With r2SCAN, we obtain for Cs6 Mg1 S12 Sc4 Ti1 (1 3 1) (P2/m) a surface ionisation energy of 4.16 eV.

With LDA, we obtain for SrAuAs (P-6m2) (+2.4% biaxial strain in the (0001) plane, other dimensions held) a density of electronic states g(E) within roughly 0.2 eV on either side of the Fermi level of 0.215 states/eV per atom, a mean Fermi velocity ⟨v_F⟩ of 3.747 10⁵ m/s, an energy relative to the unstrained structure of 18.01 meV atom⁻¹ and an average in-plane stress (σ_xx + σ_yy)/2 (tensile > 0) of 4.846 GPa.

Calculations on an iridium dopant on a silicon site in a-Si42.86N57.14 (avg. over sites) with r2SCAN (remark: the same calculation in HSE06 failed its lab check in oxides; a learned potential made the glass) yield a (+1/0) thermodynamic transition level above the valence band edge of 0.38 eV, a (0/-1) thermodynamic transition level above the valence band edge of 1.17 eV, a (-1/-2) thermodynamic transition level above the valence band edge of 2.25 eV, a (-2/-3) thermodynamic transition level above the valence band edge of 2.62 eV and a (-1/-3) thermodynamic transition level above the valence band edge of 2.44 eV.

With rVV10, we obtain for SiCl4 (I-43m) (at 1 GPa) a cell volume per atom of 28.5 Å^3/atom.

Calculations on Y2Ta4Zn3N3 (C2/c) with r2SCAN yield a cell volume per atom of 15.0 Å^3/atom.

With optB88-vdW, we obtain for Cd1 Pt5 (P4/mmm) a formation energy per atom of -0.12 eV per atom.

Calculations on Pd6 Pt2 W1 (C2/m) with r2SCAN yield a (ρλ)_max (worst transport axis) of 18.5 ×10⁻¹⁶ Ω m².

With r2SCAN + spin-orbit coupling, we obtain for holes in strontium bismuth tantalate (Cmc21) a Seebeck coefficient (1e+18 cm⁻³ doping, 300 K) of 761 uV/K, a Seebeck coefficient (1e+19 cm⁻³ doping, 300 K) of 563 uV/K, a Seebeck coefficient (1e+20 cm⁻³ doping, 300 K) of 367 uV/K and a Seebeck coefficient (1e+21 cm⁻³ doping, 300 K) of 179 uV/K.

With r2SCAN+rVV10, we obtain for the (22-1) surface of KSbS2 (C2/c) a surface energy γ of 0.32 J/m^2.

With r2SCAN, we obtain for Mg2 Pd3 Zr3 (P63/mcm) a K_0 of 114 GPa.

With r2SCAN+D3(BJ), we obtain for ordered GaTe0.5S0.5 (P-6m2) (P3m1 chemical order, 0% hetero-pairs) a formation energy per atom of -0.54 eV per atom.

With r2SCAN+rVV10, we obtain for Ba1 Cu1 La1 S1 Te2 (Cmcm) an E above hull of 43 meV atom⁻¹, an E_coh of 4.78 eV per atom, a ρ of 5.89 g/cm³ and a DFT+SOC formation energy of -1.668 eV per atom.

Experiment gives Co3B (Pnma) a volume of 9.54 Å³/atom (diffraction). Calculations on tricobalt boride (Pnma) with PBEsol yield a cell volume per atom of 9.0 Å^3/atom.

Calculations on Ca3SrNb2O9 (P-3m1) with HSE06 yield a calculated direct gap E_g,dir of 4.508 eV.

Calculations on B3 Cu2 Ir3 Ru1 (Amm2) with r2SCAN (remark: metallic, and in good metals electrons carry most of the heat) yield a ratio of bulk modulus to shear modulus of 2.29, a longitudinal acoustic velocity of 5.48 km s⁻¹, a transverse sound velocity of 2.88 km s⁻¹, an average elastic wave velocity v_m of 3.22 km s⁻¹, a Debye temp. of 429 K and a lower limit of lattice thermal conductivity of 1.3 W/mK.

With r2SCAN with HSE06 band edges, we obtain for O vacancy in ScGeSbO6 (P42nm) (site 4c at 0.21 0.21 0.83, in the growth that favours it most) (remark: further charges may be stable) a formation energy for E_F in the middle of the band gap of 1.58 eV.